Task: estimate the HSE result for K2NaIn3Cl6 (space group C2/m, monoclinic).
Answer: calculated direct gap E_g^dir 3.46 eV and calculated electronic band gap E_g with SOC included 3.38 eV

Q: What does r²SCAN give for CaRuPb2O6 (space group R3, rhombohedral) (R3 ordered phase, 71% dissimilar pairs)?
A: The cell volume per atom is 14 Å³/atom.

Task: estimate the r²SCAN+rVV10 shifted to the HSE06 gap result for C16H19BrFeO3 (space group P2_1, monoclinic).
Answer: principal refractive index at 589 nm (axis inclined 25° to c) 1.68, refractive index at 589 nm for light polarized at 28° to a 1.72 and index of refraction along b at a wavelength of 589 nm 1.74

Q: What does r²SCAN give for Ni2Ta9S6 (space group P-62m, hexagonal)?
A: The average interband ε₂ between 800 and 2500 nm is 26.

Q: What does r²SCAN give for Ag6Te2Se (space group C2/m, monoclinic)?
A: The nearest-neighbour bond length d(Ag–Se) is 2.78 angstrom and the nearest-neighbour bond length d(Ag–Te) is 2.84 angstrom.

Task: estimate the HSE result for NaSbP2S6 (space group P21/c).
Answer: calculated bandgap 2.8 eV

Q: What does r²SCAN+rVV10 give for C22H16N6O10Zn (space group P-1, triclinic)?
A: The nearest-neighbour bond length d(Zn–O) is 2.06 angstrom.

Q: What does r²SCAN give for Ba2MgGa3Sn4 (space group P-4m2)?
A: The number of electrons in occupied 5s states per Sn atom is 1.5, the barycentre of the filled part of the Sn 5s band referenced to the Fermi energy is -7.40 eV, the number of electrons in occupied 5p states per Sn atom is 3.1 and the barycentre of the filled part of the Sn 5p band referenced to the Fermi energy is -2.78 eV.

Q: What does r²SCAN+rVV10 give for CsRbBe2As2 (space group Cm, monoclinic)?
A: The number of electrons in occupied 4p states per As atom is 4.0 and the occupied As 4p band center relative to the valence band maximum is -1.88 eV.

Task: estimate the HSE result for Cu3Sn (space group P6_3/mmc, hexagonal) ((0001) biaxial strain, ε = -1%).
Answer: average in-plane stress (tensile positive) -1.814 GPa

Q: What does SevenNet-l3i5 (machine-learned potential) give for HfZrNiGeSi (space group Cm)?
A: The VRH shear modulus G is 66.09 GPa, the Hill-averaged Young's modulus is 173.8 GPa, the highest Gamma-point phonon wavenumber of the calculated cell is 396.6 cm-1, the ΔE_mix vs. C2/m Hf2NiGeSi and C2/m Zr2NiGeSi is -1.522 meV/atom, the Hill-averaged Poisson ratio is 0.315 and the polycrystalline longitudinal sound velocity is 5.296 km s⁻¹.

Task: estimate the r²SCAN result for TiW5Ge2 (space group Pmma, orthorhombic).
Answer: cell volume per atom 16 Å³/atom

Task: estimate the r²SCAN result for CrRh6In5 (space group Cmmm, orthorhombic).
Answer: electronic DOS at the Fermi energy 0.39 per eV per atom

Task: estimate the LDA result for a sheet of ZrSnSSe3 (uniaxial strain ε_yy = +1%, y in-plane and ⊥ shortest lattice vector) (remark: doubtful).
Answer: work function φ 6.0 eV

Q: What does r²SCAN give for NaYSSe (space group R3m, rhombohedral)?
A: The m_e* is 0.54 m_0.

Q: What does HSE give for the (001) surface of Ba(N3)2 (space group P2_1/m, monoclinic) (top layer N, then N, N and Ba, from the bulk band edges)?
A: The valence band maximum below the vacuum level is 6.7 eV.

Task: estimate the r²SCAN result for Ba2SrGa (space group P4/mmm) (remark: metallic, and in good metals electrons carry most of the heat).
Answer: ratio of bulk to shear moduli (K/G) 1.49, v_l 2.75 km s⁻¹, transverse elastic wave velocity v_t 1.63 km s⁻¹, Debye sound velocity v_D 1.81 km s⁻¹, Debye temperature θ_D 149 K and minimum lattice contribution to the thermal conductivity 0.26 W/(m·K)

Task: estimate the r²SCAN result for LiAg2CuCl4 (space group Pmn2_1, orthorhombic).
Answer: number of electrons in occupied 4d states per Ag atom 9.9, occupied Ag 4d band center relative to the valence band maximum -3.00 eV, number of electrons in occupied 3d states per Cu atom 9.9, occupied Cu 3d band center relative to the valence band maximum -0.40 eV, number of electrons in occupied 3p states per Cl atom 5.6 and occupied Cl 3p band center relative to the valence band maximum -4.32 eV

Task: estimate the r²SCAN with HSE06 band edges result for O vacancy in AgHfO(AsO4) (space group C2/c) (site 4e at 0 0.07 0.25) (remark: further charges may be stable; The perfect crystal gains by a distortion that a defect or a carrier set off in another calculation, so it is probably unstable at 0 K, and these numbers are for the undistorted form).
Answer: unpaired-spin count for q = +2 0.00, unpaired-spin count for q = +1 1 and unpaired-spin count for q = 0 0.00

Q: What does r²SCAN shifted to the HSE06 gap give for KSi2BO6 (space group P212121)?
A: The static refractive index n(0) is 1.55, the electronic contribution to the dielectric constant is 2.41, the refractive index at 589 nm is 1.56, the long-wavelength birefringence is 0.001, the birefringence (λ = 589 nm) is 0.001 and the Abbe value is 92.
In experiments on it, the refractive index is 1.561 (at 589 nm, least principal value, immersion).

Q: What does r²SCAN give for Rb2TeO3 (space group P-3, trigonal)?
A: The density is 4.18 g/cm³, the energy above the convex hull of competing phases is -108 meV/atom and the cohesive energy (E_coh) is 3.66 eV atom⁻¹.

Q: What does the study of a defect (r²SCAN, against HSE06's band edges) give for Nb_Ag in Ag3Cu3P2S8 (space group P1, triclinic)?
A: The defect formation energy at mid-gap under the most favorable growth conditions is 3.61 eV.

Task: estimate the PBEsol+D3(BJ) result for Ag2HgGeS4 (space group I-42m, tetragonal).
Answer: cell volume per atom 22 Å³/atom

Q: What does r²SCAN+rVV10 give for Cs3RbAg2Sb2 (space group Pm)?
A: The energy separation between the two highest valence bands is 0.20 eV.